{"compound": "monoclinic C16H8O8Th", "space_group": "C2/c, #15", "method": "r2SCAN+rVV10", "electron density of states mass [m_e]": 1.5, "effective density of conduction states at 300 K [per cm³]": 4.5e+19, "distance to the next conduction band [eV]": 0.13, "hole mass [m_e]": 3.6, "hole density of states mass [m_e]": 4.2, "effective density of valence states at 300 K [per cm³]": 2.1e+20}
{"compound": "tetragonal SrAgO2", "space_group": "P4/mmm, #123", "method": "r2SCAN+D3(BJ)-ATM", "formation energy [eV/atom]": -1.7}
{"compound": "KAgYBr5", "space_group": "C2/c", "method": "r2SCAN+rVV10", "electron mass (at 13° from the normal to the ab plane) [m_e]": 0.55, "electron mass (along b) [m_e]": 0.86, "electron mass (at 13° from a) [m_e]": 1.3}
{"compound": "CaP2O6", "space_group": "P21/c", "system": "(011) surface, ending in O over O (out of CaO), Ca, Ca (out of CaO), PO3, 2 O, P and 3 O, from the bulk band edges", "method": "r2SCAN meta-GGA", "surface ionization energy [eV]": 7.9}
{"compound": "cubic Laves phase HfNi2(210)", "system": "no spin", "method": "r2SCAN meta-GGA", "work function [eV]": 4.0}
{"compound": "orthorhombic Pt4CuAl3(100)", "space_group": "Fmmm, #69", "system": "4.0 Å film", "method": "r2SCAN meta-GGA", "work function [eV]": 4.8}
{"compound": "SrCuTiS3", "space_group": "Cmcm", "system": "double counting: fixed, bands: r2scan, kelvin: 600", "method": "r2SCAN+DMFT at 600 K with a fixed double counting", "magnetic ions' share of the states at the poorer edge of the gap by DMFT, taken as 0 if there is no gap or a wide band sets it [%]": 82}
{"compound": "tetragonal CuZn2Ga", "space_group": "P4/mmm, #123", "method": "r2SCAN meta-GGA", "electrons per atom (filled shells, Ga 4p)": 3.0, "band centre from the Fermi level (filled shells, Ga 4p) [eV]": -4.29}
{"compound": "tetragonal BaS3", "space_group": "P-421m, #113", "system": "hole-type charge carriers", "method": "r2SCAN + spin-orbit coupling", "highest power factor over relaxation time (with a coefficient of at least 100 microvolt per K, 300 K) [×10¹⁰ W/(m K² s)]": 10}
{"compound": "stibnite Sb2S3", "space_group": "Pnma", "method": "revPBE+D3", "calculated band gap [eV]": 1.1, "measured": "band gap 1.7 eV (orthorhombic stibnite, single crystal, optical absorption)"}
{"compound": "antifluorite Mg2Pb", "method": "r2SCAN-L", "volume [Å³/atom]": 27, "measured": "volume 26.62 Å³/atom (diffraction)"}
{"compound": "CoNiCu3", "space_group": "R3m", "method": "HSE06 hybrid DFT", "net magnetic moment [μB/atom]": 0.6}
{"compound": "HfAuAg", "space_group": "P4/nmm", "system": "(100) surface, 10.3 Å film", "method": "TM", "remark": "doubtful: it includes the strain energy of another functional's geometry", "surface energy [J/m2]": 2.0}
{"compound": "orthorhombic MoFe14Si", "space_group": "Cmmm, #65", "method": "r2SCAN meta-GGA", "net magnetic moment [μB/atom]": 2.2}
{"compound": "Li2SnV2O6", "space_group": "Pnma", "method": "r2SCAN+U", "largest atomic moment [μB]": 1.52, "magnetisation [T]": 0.00, "lead of parallel spins over the best other order [meV per magnetic atom]": -34}
{"compound": "monoclinic K2TiSi6O15", "space_group": "P21, #4", "method": "r2SCAN shifted to the HSE06 gap", "refractive index at long wavelengths": 1.60, "electronic permittivity": 2.57, "refractive index at 589 nm": 1.62, "birefringence at long wavelengths": 0.025, "birefringence at 589 nm": 0.028, "Abbe number": 48, "measured": "K2TiSi6O15 (davanite, P-1): refractive index 1.668 (at 589 nm, greatest principal value)"}
{"compound": "RhCuAuZn", "space_group": "Pmmm", "method": "r2SCAN meta-GGA", "electrons per atom (filled shells, Rh 4d)": 8.7, "band centre from the Fermi level (filled shells, Rh 4d) [eV]": -1.87, "electrons per atom (filled shells, Cu 3d)": 9.8, "band centre from the Fermi level (filled shells, Cu 3d) [eV]": -2.32, "electrons per atom (filled shells, Au 5d)": 9.7, "band centre from the Fermi level (filled shells, Au 5d) [eV]": -4.83}
{"compound": "rhombohedral Sn11WS24", "space_group": "R-3, #148", "method": "HSE06+D3", "formation energy [eV/atom]": -0.5}
{"compound": "orthorhombic CoInSn", "space_group": "Fddd, #70", "method": "HSE06 hybrid DFT", "calculated band gap [eV]": 0.0}
{"compound": "orthorhombic V2MoPb", "space_group": "Ama2, #40", "method": "DFT (PBEsol)", "reflectance at 589 nm [%]": 61.52, "refractive index at 193 nm": 1.791}
{"compound": "hexagonal CsCdP", "space_group": "P-6m2, #187", "method": "DFT (PBEsol)", "calculated smallest direct gap [eV]": 0.372}
{"compound": "rhombohedral Sr2Rh3Cu", "space_group": "R-3m, #166", "method": "r2SCAN meta-GGA", "shear modulus [GPa]": 39.3, "Young's modulus [GPa]": 104, "Poisson ratio": 0.33, "density [g/cm³]": 8.07, "hydrostatic bulk modulus [GPa]": 98.9, "universal anisotropy index": 0.22}
{"compound": "orthorhombic Sr3Cu2Si3", "space_group": "Amm2, #38", "method": "DFT (PBEsol)", "logarithmic mean energy of the phonons that couple [meV]": 14.6, "London penetration depth without defects [nm]": 103, "coherence length without defects [nm]": 157, "spread of the superconducting gap over the Fermi surface [%]": 51, "product of λ and the phonons' mean square energy [meV²]": 221}
{"compound": "hexagonal Ti2BeB3", "space_group": "P6/mmm, #191", "system": "spin-orbit: if heavy", "method": "phonons alone in r2SCAN, at 300 K", "phonon-limited resistivity at 300 K [μΩ cm]": 10.10, "mean free path of electrons at 300 K in r2SCAN, with any correction for spin-orbit coupling [nm]": 14.7}
{"compound": "orthorhombic Y3Ni5Al19", "space_group": "Cmcm, #63", "method": "r2SCAN meta-GGA", "volume [Å³/atom]": 16}
{"compound": "Tl2InAlSe4", "space_group": "C2", "method": "r2SCAN+rVV10", "hole mass (at 18° from the normal to the bc plane) [m_e]": 0.52, "hole mass (at 18° from c) [m_e]": 0.77, "hole mass (along b) [m_e]": 0.85}
{"compound": "a-Ta2O5-Nb2O5 (molar ratio 94:6)", "method": "r2SCAN+rVV10", "remark": "a learned potential made the glass", "density [g/cm³]": 7.195, "Young's modulus [GPa]": 96.316, "mean coordination of the cations": 5.708, "mean bond length [Å]": 1.964, "formation energy [eV/atom]": -3.013}
{"compound": "orthorhombic Ca5NbN5", "space_group": "Pbcm, #57", "method": "r2SCAN shifted to the HSE06 gap", "refractive index at long wavelengths": 2.35, "electronic permittivity": 5.50, "refractive index at 589 nm": 2.50, "birefringence at long wavelengths": 0.032, "birefringence at 589 nm": 0.049, "onset of direct absorption at 1 per μm [eV]": 2.81}
{"compound": "CrB3", "space_group": "R-3m", "method": "TM", "formation energy [eV/atom]": -0.3}
{"compound": "double perovskite Sr2DyNbO6", "system": "point defect Sr_Dy, in the growth that favours it most", "method": "r2SCAN with HSE06 band edges", "formation energy with Fermi level in mid gap [eV]": 0.25}
{"compound": "monoclinic BaCa5Te6", "space_group": "C2/m, #12", "system": "point defect I_Te, site 8j at 0.24 0.33 0.74", "method": "r2SCAN+rVV10 with HSE06 band edges", "remark": "further charges may be stable", "transition level below conduction band (+1/0) [eV]": 0.04}
{"compound": "SrS2", "space_group": "C2/c", "method": "r2SCAN+rVV10", "field gradient Vzz (Sr) [×10²¹ V/m²]": -1.35, "field gradient's asymmetry (Sr)": 0.27, "quadrupole coupling size (Sr) [MHz]": 9.96, "highest NQR line (Sr) [MHz]": 1.65, "field gradient Vzz (S) [×10²¹ V/m²]": 26.9, "field gradient's asymmetry (S)": 0.08}